TiN (titanium(III) nitride) was studied in GGA-PBEsol, where its enthalpy of formation equals -1.96 eV/atom. In the lab, it shows a formation enthalpy of -336 kJ/mol (NaCl type, 298 K).
Within r²SCAN, RbHg4 (space group Cmmm) is found to have an enthalpy of formation of -0.16 eV/atom.
Tl2PbHfSe4 (thallium lead hafnium selenide) (space group C2/c) was studied in r²SCAN+rVV10, where its enthalpy of formation equals -0.95 eV/atom.
Ba3PoO6 (space group P21/c) was studied in r²SCANh, where its enthalpy of formation equals -2.25 eV/atom.
ZnCu intermetallic (space group Pmma) was studied in GGA-PBEsol, where its enthalpy of formation equals -0.10 eV/atom. Measurements on ZnCu (Pm-3m) find a formation enthalpy of -23.9 kJ/mol.
Within LDA, BaLu2O4 (barium lutetium oxide) (space group Fd-3m) is found to have an enthalpy of formation of -3.58 eV/atom.
Within LDA, NaSnO(PO4) (space group C2/c) is found to have an enthalpy of formation of -2.33 eV/atom.
Ca5O(O2)4 (space group R-3m) was studied in HSE, where its enthalpy of formation equals -2.04 eV/atom.
SnS2O6F2 (space group P21/c) was studied in r²SCAN+rVV10, where its enthalpy of formation equals -1.61 eV/atom.
RuOF2 (space group Pm) was studied in r²SCAN+rVV10, where its enthalpy of formation equals -1.66 eV/atom.
CrBeB (chromium beryllium boride) (space group Cmcm) was studied in r²SCAN, where its enthalpy of formation equals -0.23 eV/atom.
Within r²SCAN, NaZn2InTe4 (sodium zinc indium telluride) (space group Pmn21) is found to have an enthalpy of formation of -0.62 eV/atom.
KAg2VS4 (potassium silver vanadium sulfide) (space group I-42m) was studied in r²SCAN, where its enthalpy of formation equals -0.78 eV/atom.
Within GGA-PBEsol, WTaC2 (tungsten tantalum carbide) (space group Imm2) is found to have an enthalpy of formation of -0.25 eV/atom.
CsTaF6 (caesium hexafluorotantalate) (space group F-43m) was studied in r²SCAN, where its enthalpy of formation equals -3.48 eV/atom.
Within r²SCAN, NaBeH3 (space group Pnma) is found to have an enthalpy of formation of -0.25 eV/atom.